First-principles data

Experimentally, C4H6N4O4 (R-3) at ambient pressure has a volume of 9.41 Å³/atom (293 K, diffraction). According to HSE06+D3(BJ), C₄H₆N₄O₄ [R3̄, rhombohedral] (at 4 GPa) has a volume of 8 Å³/atom.

At the r2SCAN+SOC level, Ag₆Te₂Se [C2/m, monoclinic] (remark: The undoped crystal's own electrons and holes change the coefficient by 10 μV/K or more up to 10¹⁹ per cm³ at 300 K, up to 10²⁰ at 600 K and up to 10²⁰ at 900 K, and the second set's often at heavier doping and lower temperature too. Those values, of which some even have their sign reversed, hang on the gap, and on giving electrons and holes the same relaxation time. r2SCAN usually makes a gap too narrow. HSE06 gives these bands a gap of 0.07 eV) shows a carrier concentration n = p in the undoped material at 300 K of 1.4e+18 per cm³, a carrier concentration n = p in the undoped material at 600 K of 9.3e+18 per cm³ and a carrier concentration n = p in the undoped material at 900 K of 2.3e+19 per cm³.

According to DFT-r2SCAN, SrAg(CO₃)₂ [C2/c, monoclinic] has a m* of holes at 6° from the normal to (001) of 1.5 m0, a mh* along b of 3.1 m0 and a hole band mass in a direction inclined at 6° to [100] of 26 m0.

According to DFT-r2SCAN, Co5RhIr4 [P-1] has a C24 of -27.3 GPa, a C25 of 26.7 GPa, a C26 of 37.0 GPa, a C34 of 6.1 GPa, a C35 of -57.7 GPa and a C36 of 14.9 GPa.

According to DFT-r2SCAN, V₆CrMo₄In [Imm2, orthorhombic] has a theoretical density of 8.249 g/cc, an average nearest-neighbor distance ⟨dNN⟩ of 2.585 Å, a lattice parameter a of 4.327 Å, a lattice parameter b of 6.157 Å, a c-axis length of 12.94 Å and a mean nearest-neighbour (NN) distance of chromium for a coordination number of 8 of 2.580 Å.

At the r2SCAN with HSE06 band edges level, a crystalline Ta₃Zn gate on amorphous ZrO₂ (remark: a learned potential made the glass; doubtful) shows a hole barrier height of 4.092 eV.

At the r2SCAN+rVV10 level, Cu₂SiS₃ (010)/RbHoO₂ (101̄4) shows a work of separation (WoS) of 1.01 J m-2, a minimum interfacial distance of 1.62 Å and a dipole-induced potential shift at the interface of 2.65 eV.

According to MS2, calcium diantimonide [Cmcm, orthorhombic] (remark: doubtful) has a density of states N(E) averaged over approximately EF ± 0.2 eV of 0.327 states/eV per atom.

According to DFT-HSE06, a substitutional La impurity at the Zr site (LaZr) in ordered Hf₀.₅Zr₀.₅O₂ [Pc, monoclinic] (atomically ordered alloy) (remark: the host may rearrange around La_Zr(+2); another spin is within 0.1 eV) has a total magnetisation (charge state +2) of 3 μ_B.

According to DFT-r2SCAN, Sc2Mg2Ag3Zn [P-4m2] has a number of electrons in occupied 3d states per Sc atom of 2.2, a mean energy of the filled scandium 3d states measured from the Fermi level of -1.60 eV, a number of electrons in occupied 4d states per Ag atom of 9.8, a mean energy of the filled silver 4d states measured from the Fermi level of -5.30 eV, a number of electrons in occupied 3d states per Zn atom of 10 and a mean energy of the filled zinc 3d states measured from the Fermi level of -7.34 eV.

According to DFT (LDA), YAgSn [F4̄3m, cubic] has a density of states N(E) averaged over approximately EF ± 0.2 eV of 0.128 states/eV per atom.

According to HSE06+D3(BJ), HfZrTiS₆ [P3m1, trigonal] (under uniaxial strain of +1.5% in the [112̄0] direction) has a calculated electronic band gap of 0.9 eV.

At the r2SCAN+rVV10 level, La₃Mg₃Ru₂ [P4/mmm, tetragonal] shows a weighted surface energy of the Wulff shape of 0.928 J m-2, a relative area of the most exposed facet family in the Wulff construction of 23 %, a Wulff shape flatness of 1.06, a crystal elongation from the Wulff construction of 1, a particle sphericity from the Wulff construction of 0.96 and a formation energy of a 5 nm nanoparticle of 0.068 eV per atom.

At the r2SCAN+rVV10 level, TeSeO [P2₁/m, monoclinic] (remark: has imaginary modes; without LO-TO splitting) shows a maximum zone-center phonon frequency (no LO-TO splitting) of 614 cm⁻¹.

According to r2SCAN+SOC, Ca(H₂SO₄)₂(HSO₄)₂ [P1̄, triclinic] has a SOC-corrected r2SCAN band gap of 6.86 eV.

In the lab, NiTe2 (P-3m1) shows a formation enthalpy of -21 kcal/mol (298 K). At the RPBE level, 1T-NiTe2 [P-3m1] shows a formation enthalpy of -0.2 eV per atom.

According to r2SCAN+SOC, Nb₂Fe₃Ge [R3̄m, rhombohedral] has an orbital contribution to the Fe magnetic moment with spins oriented along the c axis of 0.046 μ_B and an orbital moment μL of Nb for spins parallel to the a axis of -0.004 μ_B.

According to r2SCAN+SOC, Li₂MnI₄ [I4̄2m, tetragonal] has a magneto-crystalline anisotropy energy density K_MCA of 0.25 MJ/m³ and a magnetocrystalline energy of 0.39 meV per magnetic atom.

At the DFT-r2SCAN level, HgCdTe2 [Pna21] shows a clamped-ion permittivity ε∞ computed with the r2SCAN functional of 9.49.

According to DFT-r2SCAN, MgIn₂SnO₆ [R3, rhombohedral] has a 298 K rms displacement ⟨u_c²⟩^(1/2) of oxygen atoms of 0.077 Å and an O RMS displacement ⊥ c at 298 K of 0.071 Å.

At the r2SCAN+rVV10 level, AgCu₂TaSe₄ [P4̄2m, tetragonal] (600 K) shows a cubic-to-harmonic force ratio in percent at classical thermal displacements of 28, a 4ph percentage of the scattering rate of heat-carrying modes of 31 and a percentage of lattice thermal conductivity from wave-like tunnelling of 5.

According to r2SCAN+rVV10, Ba₂ZrTe₂Se₂ [I4/mmm, tetragonal] has a total magnetic moment per atom of 0.0 Bohr magnetons per atom.

At the PET-OMat-S (machine-learned potential) level, KPN₂ [Fd3̄m, cubic] (same cell size and shape as RbPN₂) shows a lowest Γ-point phonon frequency excluding acoustic modes (imaginary reported as negative) of -173.0 cm⁻¹.

According to DFT-HSE06, interstitial Li (Liᵢ) in scheelite-type calcium selenate (remark: further charges may be stable) has a (+/0) CTL above the VBM of 4.55 eV and a donor ionization energy (+/0) of 1.23 eV.

According to DFT-PBEsol, TlRbBi₂S₄ [C2, monoclinic] (same cell size and shape as CsRbBi₂S₄) (remark: without LO-TO splitting) has a maximum zone-center phonon frequency (no LO-TO splitting) of 293 cm⁻¹.

According to DFT (LDA), a (100)-oriented surface of Al₃PAs₂ [C2, monoclinic] (11.9 Å thick layer) (remark: doubtful: it includes the strain energy of another functional's geometry) has a surface energy γ of 1.0 J m-2.

At the DFT-PBEsol level, Y₂ScInN₄ [R3m, rhombohedral] shows a CBM effective mass of 0.36 m0.

According to DFT-r2SCAN, Zr₂PdAu [P4/mmm, tetragonal] has a formation enthalpy of -0.5 eV per atom.

According to DFT-r2SCAN, Y₂MoO₆ [P4₂/mnm, tetragonal] has an optical dielectric constant of 4.90, an ionic dielectric constant of 28.3, an optical index n of 2.21, a Δn of 0.078, a sub-gap reflectivity R of 0.143 and an electronic polarizability volume of 16.4 Å³ per formula unit.

According to DFT-r2SCAN, Ba₂Pt₆ZnB [R3̄m, rhombohedral] has an average interband dielectric loss factor ε″ over the 800–2500 nm band of 24.

At the DFT-r2SCAN level, MnNi₂PtN [P4/mmm, tetragonal] shows a slope of ln(magnetic moment) vs. ln(volume) of 1.33 and a bulk modulus of elasticity of 209 GPa.

According to DFT (LDA), carbon disulphide [Cmce, orthorhombic] (at 2 GPa) has a lowest Γ-point phonon frequency excluding acoustic modes (imaginary reported as negative) of 67.91 cm⁻¹.